Computed values

DFT (r2SCAN) predicts that Hf incorporated on the Ti sublattice (14-fold site) in Bi2MoTi5 (No. 139) (1 in 20) has a density of states N(E) averaged over approximately EF ± 0.4 eV of 0.855 states/eV per atom.

DFT-LDA gives Fe3GaSi2 (P6/mmm) a density of states N(E) averaged over approximately EF ± 0.4 eV of 0.584 states/eV per atom and a max. atomic spin moment ms of 1.450 Bohr magnetons.

r²SCAN+D3(BJ) predicts that C4H6Te4 (No. 14) has a density of states N(E) averaged over approximately EF ± 0.4 eV of 0.113 states/eV per atom and a VRH Poisson's ratio of 0.276.

hybrid DFT (HSE06) gives BrS11Sn6Te4Zr2 (No. 8) a density of states N(E) averaged over approximately EF ± 0.4 eV of 0.192 states/eV per atom.

DFT (PBEsol) predicts that Ag incorporated on the Cu sublattice in CuTi6Zn (No. 123) (1 in 4) has a density of states N(E) averaged over approximately EF ± 0.4 eV of 1.343 states/eV per atom.

DFT (r2SCAN) predicts that Nb2V9 (No. 12) has a density of states N(E) averaged over approximately EF ± 0.4 eV of 1.535 states/eV per atom.

DFT (r2SCAN) gives Ca incorporated on the Sr sublattice (16-fold site) in P2Pd5Sr2 (No. 123) (1 in 8) a density of states N(E) averaged over approximately EF ± 0.4 eV of 0.340 states/eV per atom.

hybrid DFT (HSE06) predicts that Ge5Se6 (C2/m) has a density of states N(E) averaged over approximately EF ± 0.4 eV of 0.339 states/eV per atom.

optB88-vdW predicts that PdPtSe3Te (No. 7) has a density of states N(E) averaged over approximately EF ± 0.4 eV of 0.315 states/eV per atom.

SCAN gives ordered Ga2.5Al0.5N2As (No. 156) (on the lattice of Ga5AlN4P2) a density of states N(E) averaged over approximately EF ± 0.4 eV of 0.089 states/eV per atom.

DFT (PBEsol) predicts that Na incorporated on the Nb sublattice in A15 GeNb3 (No. 223) (1 in 24) has a density of states N(E) averaged over approximately EF ± 0.4 eV of 0.934 states/eV per atom.

vdW-DF2 gives quadruple perovskite Cu3Fe4O12Y (No. 204) a density of states N(E) averaged over approximately EF ± 0.4 eV of 0.592 states/eV per atom, a spin polarization near the Fermi level of -46.38 % and a max. atomic spin moment ms of 1.082 Bohr magnetons.

r²SCAN+D3(BJ) predicts that Pt5Se6Te4 (P-3m1) (-0.75% uniaxial strain along [1-100]) has a density of states N(E) averaged over approximately EF ± 0.4 eV of 0.334 states/eV per atom, a ΔE vs. the undeformed cell of 0.419 meV/atom and a σ (uniaxial, tension positive) of -0.838 GPa.

DFT (PBEsol) predicts that a neutral Sb vacancy defect in RhSb2Zr6 (No. 157) (27-atom cell) has a density of states N(E) averaged over approximately EF ± 0.4 eV of 0.969 states/eV per atom.

HSE12s gives ScNi4Al (Cmmm) a density of states N(E) averaged over approximately EF ± 0.4 eV of 0.383 states/eV per atom.

hybrid DFT (HSE06) gives Ca incorporated on the Mg sublattice in MgNi2Sc3 (No. 123) (25% Ca) a density of states N(E) averaged over approximately EF ± 0.4 eV of 0.564 states/eV per atom.

vdW-DF gives HfNaO6Zr2 (No. 8) a density of states N(E) averaged over approximately EF ± 0.4 eV of 0.328 states/eV per atom.

hybrid DFT (HSE06) gives Sn incorporated on the As sublattice in ordered Sc5Sb1.5As1.5 (No. 189) (1 in 6) a density of states N(E) averaged over approximately EF ± 0.4 eV of 0.583 states/eV per atom.

DFT (r2SCAN) predicts that NbCu6Al5 (Cmmm) has a density of states N(E) averaged over approximately EF ± 0.4 eV of 0.360 states/eV per atom.

N12 gives MnRu2Sb (R-3m) a density of states N(E) averaged over approximately EF ± 0.4 eV of 0.609 states/eV per atom and a max. atomic spin moment ms of 3.381 Bohr magnetons. When MnRu2Sb (Fm-3m) is measured, the ordered moment is 4.4 μB (for Mn, neutron diffraction).

DFT (PBEsol) gives Pb incorporated on the Sb sublattice (4-fold site) in Ba2Cu4GeSb3 (No. 21) (1 in 9) a density of states N(E) averaged over approximately EF ± 0.4 eV of 0.355 states/eV per atom.

r²SCAN+SOC predicts that AuGa12PtSr2 (No. 139) (+3% biaxial strain in the (100) plane) has a density of states N(E) averaged over approximately EF ± 0.4 eV of 0.283 states/eV per atom.

hybrid DFT (HSE06) predicts that Cu3S4Ti (No. 215) has a density of states N(E) averaged over approximately EF ± 0.4 eV of 0.625 states/eV per atom.

HSE06+D3(BJ) predicts that ordered Hf0.5Ti0.5Te2 (No. 2) has a density of states N(E) averaged over approximately EF ± 0.4 eV of 0.251 states/eV per atom.

PBEsol+SOC predicts that FeMg2O4 (No. 70) has a density of states N(E) averaged over approximately EF ± 0.4 eV of 0.396 states/eV per atom, a max. atomic spin moment ms of 3.181 Bohr magnetons and a max. abs. orbital moment on a single atom of 0.003 Bohr magnetons.

DFT (PBEsol) predicts that orthorhombic Al6Mn (+2.4% shear strain between [001] and [100]) has a density of states N(E) averaged over approximately EF ± 0.4 eV of 0.345 states/eV per atom, a ΔE vs. the undeformed cell of 1.533 meV/atom and a tangential stress of 1.370 GPa.

r²SCAN+rVV10 predicts that GaNbTa (No. 107) has a density of states N(E) averaged over approximately EF ± 0.4 eV of 0.786 states/eV per atom.

hybrid DFT (HSE06) gives BiLu2O2 (No. 139) a density of states N(E) averaged over approximately EF ± 0.4 eV of 0.093 states/eV per atom.

hybrid DFT (HSE06) gives Nb incorporated on the Ti sublattice in NTi2Zr (No. 65) (1 in 18) a density of states N(E) averaged over approximately EF ± 0.4 eV of 0.340 states/eV per atom.

DFT (r2SCAN) predicts that Pt4Ag2InGa (P4/mmm) (2 + 2 superlattice) has a density of states N(E) averaged over approximately EF ± 0.4 eV of 0.271 states/eV per atom.

hybrid DFT (HSE06) predicts that C7Ge2Sn3 (No. 156) has a density of states N(E) averaged over approximately EF ± 0.4 eV of 0.033 states/eV per atom.

mTASK predicts that a neutral C-on-Si antisite in Ti2CSi (P63/mmc) (32-atom cell) has a density of states N(E) averaged over approximately EF ± 0.4 eV of 0.344 states/eV per atom.